Calculated properties

Calculations on monoclinic Ba4PdGa (C2/c, No. 15) with r2SCAN yield a theoretical band gap of 0.00 eV.

With M06-2X, we obtain for Li2InAlS2Se2 (C2) a theoretical band gap of 5.86 eV.

Calculations on orthorhombic Cd5Se3Te2 (Immm, No. 71) with r2SCAN+rVV10 yield a theoretical band gap of 0.00 eV. When CdSe0.6Te0.4 (hexagonal, P63mc) is measured, the band gap is 1.55 eV (film, optical absorption).

With r2SCAN, we obtain for rhombohedral Ba3Pt8Ga (R3m, No. 160) a theoretical band gap of 0.00 eV.

With HSE06, we obtain for rhombohedral CaHgO2 (R-3m, No. 166) a theoretical band gap of 3.81 eV.

Calculations on triclinic MoCl5 (P-1, No. 2) with HSE06 yield a theoretical band gap of 1.28 eV.

With r2SCAN, we obtain for monoclinic NaBa3Pu2O9 (Cm, No. 8) a theoretical band gap of 0.73 eV.

Calculations on Pt3Al5 (C2/m) with WC yield a theoretical band gap of 0.00 eV.

With PBEsol, we obtain for the (110) surface of Cu2HfSe3 (C2/m) (3.7 Å film) a theoretical band gap of 1.02 eV.

Calculations on tetragonal BaZnGe (P4/nmm, No. 129) with LDA yield a theoretical band gap of 0.00 eV.

Calculations on tetragonal Mg2PbGeAs4 (I-4, No. 82) with BLYP yield a theoretical band gap of 0.00 eV.

Calculations on triclinic Mn6O5F7 (P1, No. 1) with r2SCAN+U yield a theoretical band gap of 0.20 eV.

With r2SCAN, we obtain for rhombohedral Rb2NaAl3F12 (R-3m, No. 166) a theoretical band gap of 7.79 eV.

Calculations on Cs2K2PuO6 (C2/m) with HSE06 yield a theoretical band gap of 2.61 eV.

With HSE06, we obtain for Eu2RhTiO6 (C2/m) a theoretical band gap of 0.00 eV.

With r2SCAN+SOC, we obtain for V2GaC MAX phase a theoretical band gap of 0.00 eV.

With MS2, we obtain for SnSi7 (R3m) a theoretical band gap of 0.26 eV.

Calculations on monoclinic C13H21NO4S (C2, No. 5) with HSE06 yield a theoretical band gap of 6.54 eV.

Calculations on Cu6OF11 (P1) with HSE06 yield a theoretical band gap of 2.06 eV.

With HSE06+D3, we obtain for pyrite-type MnSe2 (Pa-3, No. 205) (remark: D3 may have made this false) a theoretical band gap of 1.56 eV.

Calculations on monoclinic KInGe2O6 (C2/c, No. 15) with HSE06 yield a theoretical band gap of 4.36 eV.

Calculations on trigonal InGa5N6 (P3m1, No. 156) with r2SCAN yield a theoretical band gap of 1.06 eV.

Calculations on orthorhombic MgAg2Au3 (Cmmm, No. 65) with r2SCAN yield a theoretical band gap of 0.00 eV.

With HSE06, we obtain for the tetragonal VAu3 (110) surface (P4/nmm, No. 129) (thickness t = 11.0 Å) a theoretical band gap of 0.00 eV.